Computed values

[r2SCAN+rVV10] MnBrCl (No. 59): calculated smallest direct band-gap energy E_g,dir = 3.67 eV
[hybrid DFT (HSE06)] NaSnP (No. 186): calculated smallest direct band-gap energy E_g,dir = 1.80 eV
[optB86b-vdW] Tl3In2F7 (No. 1): calculated smallest direct band-gap energy E_g,dir = 2.74 eV
[hybrid DFT (HSE06)] Pd3Se2S4 (No. 2): calculated smallest direct band-gap energy E_g,dir = 1.97 eV
[DFT (r2SCAN)] Li2GeO3 (Aem2): calculated smallest direct band-gap energy E_g,dir = 4.49 eV; vs lab value: Li2GeO3 (Cmc21): optical gap 6.0 eV
[DFT (r2SCAN)] Y3PS3 (No. 214): calculated smallest direct band-gap energy E_g,dir = 1.06 eV
[hybrid DFT (HSE06)] RbInO2 (No. 166): calculated smallest direct band-gap energy E_g,dir = 3.82 eV, mass per unit volume = 6.23 g/cm3, formation energy ΔE_cp relative to the most competing phases = -27 meV atom⁻¹
[r2SCAN+U] RbFe(SeO3)(SeO4) (R-3m): calculated smallest direct band-gap energy E_g,dir = 2.65 eV